| crystal | symmetry | case | method | result | experiment |
|---|---|---|---|---|---|
| NaAg₃O₂ | Ibam | - | a calculation of effective masses (r2SCAN on HSE06's structure, without spin-orbit coupling) | direction-averaged hole mass 1.15 m_e; electron DOS mass 1.08 m_e; effective electron mass m_n* in the direction of lowest mass 0.83 m_e; heaviest principal electron mass 1.21 m_e; splitting between the lowest and next conduction bands at the conduction band minimum 1.24 eV; density of states effective mass of holes m_dh 1.56 m_e | - |
| beta-cristobalite silicon(IV) oxide | I-42d | ε_biax = -1.5% in the (001) plane | HSE06@PBE | calculated E_g^dir 7.809 eV | unstrained SiO2 (P42/mnm): optical gap = 8.75 eV (single crystal, 290 K, optical absorption threshold) |
| Ag₃In | Pmm2 | - | r²SCAN | near-Fermi-level density of states (DOS, window half-width ≈ 0.2 eV) 0.277 states/eV per atom | - |
| RbFeO₂ (rubidium ferrite) | Ima2 | - | r2SCAN+U+rVV10 | atomic volume 16.7 Å^3/atom | RbFeO2 (Pbca): volume = 16.86 Å³/atom (298 K, diffraction) |